DFT results

formula & space group & case & functional & remark & result & measured \\
\hline
LaHg2 & P6/mmm & - & r2SCAN & - & density 11.26 g/cm³; cohesive energy 2.20 eV/atom; states at Fermi level 0.73 per eV per atom & - \\
InTeI & Cmc21 & - & rev-vdW-DF2 & - & calculated band gap 1.14 eV & - \\
LaNi2P2 & I4/mmm & under +1.2% shear between [110] and [001] & MACE-MPA-0 (machine-learned potential) & - & energy relative to the unstrained cell 0.565 meV/atom; shear stress 0.987 GPa & - \\
ordered Mg0.75Zn0.25O(310) surface & Pm-3m & - & r2SCAN & - & surface energy 1.48 J/m² & - \\
LiPH2Se2 & C2/m & - & r2SCAN+D4 & - & holes' least distance to the next band, among the states near their edge 0.35 eV; hole mass in the lightest direction 0.45 mₑ; hole mass in the heaviest direction 9.87 mₑ; holes' distance to the next band at their edge 0.55 eV; ratio of the heaviest to the lightest hole mass within the layers 11.2; hole mass in the lightest direction within the layers 0.45 mₑ & - \\
Al & Fm-3m & - & r2SCAN & - & density of states within about 0.2 eV of the Fermi level 0.357 states/eV per atom; mean Fermi velocity 15.35 10⁵ m/s & - \\
LiWO2 & P-1 & - & HSE06 & - & calculated least direct gap 1.74 eV & - \\
Sc2ClF5 & C2/m & - & r2SCAN+rVV10 & - & density 2.92 g/cm³; cohesive energy 5.69 eV/atom & - \\
LaAcBr6 & P-6 & - & r2SCAN+rVV10 & - & density 5.46 g/cm³; energy above competing phases 3 meV/atom; cohesive energy 4.46 eV/atom & - \\
Zr4In2BO & P-3m1 & - & PET-OMat-S (machine-learned potential) & - & volume 18.9 Å³ per atom & - \\
K2BaI4 & I-42d & - & r2SCAN+rVV10 & - & net moment 0.00 μB per atom & - \\
CuAu-type In0.5Ga0.5P & - & - & r2SCAN+rVV10 & - & static permittivity 12.1 & - \\
BaSnN2 & I-42d & - & AFQMC on cohesion (with the RPA's size correction) & - & cohesive energy by AFQMC 4.19 eV per atom; share of the cohesive energy that comes from correlation 57 % & - \\
P2O2F4 & P-1 & - & PBE+D3 & - & net moment 0.00 μB per atom & - \\
BeTeCl2 & I-4m2 & - & r2SCAN+rVV10 & - & density 3.78 g/cm³; energy above competing phases 55 meV/atom; cohesive energy 3.48 eV/atom; states at Fermi level 0.13 per eV per atom & - \\
KSbP2S6 & P21 & start: r²SCAN & GW (G₀W₀@r2SCAN) & - & calculated band gap 3.59 eV & band gap = 2.9 eV (powder, 295 K, UV-vis diffuse reflectance) \\
Ti2N2BrCl & Pmm2 & - & r2SCAN+D3 & - & net moment 0.00 μB per atom & - \\
CaMnTc2O6 & Pc & - & HSE06 & - & largest atomic moment 4.19 μB; magnetisation 0.00 T; lead of parallel spins over the best other order -155 meV per magnetic atom & - \\
mixed-valence perovskite CsAuCl3 & - & - & r2SCAN & - & net moment 0.00 μB per atom & - \\
Ni4Zn & I4/m & double counting: fixed, kelvin: 600 & PBEsol+DMFT at 600 K with a fixed double counting, paramagnetic & - & paramagnet's gap by DMFT 0.0 eV; mass enhancement by DMFT 1.9; electronic heat capacity coefficient γ by DMFT, per formula unit 52.5 mJ/(mol K²); paramagnet's largest lasting local moment along one axis by DMFT 0.2 μB; largest instantaneous local moment along one axis by DMFT 1.00 μB & - \\
WAu7 & Im-3m & - & PBE & doubtful: the cell and its end members may not have kept one structure & energy of mixing from W and Au in the Im-3m structure 382.6 meV/atom & - \\
NiCuZn2(110) surface & Pmmm & 4.2 Å slab & vdW-DF-C09 & - & work function 4.25 eV & - \\
Cd2InTe2I3 & P3m1 & - & r2SCAN+rVV10 & - & volume 35.5 Å³ per atom & - \\
LiNiSb & F-43m & - & r2SCAN & - & density 6.17 g/cm³; energy above competing phases 83 meV/atom; cohesive energy 3.29 eV/atom; states at Fermi level 0.54 per eV per atom & - \\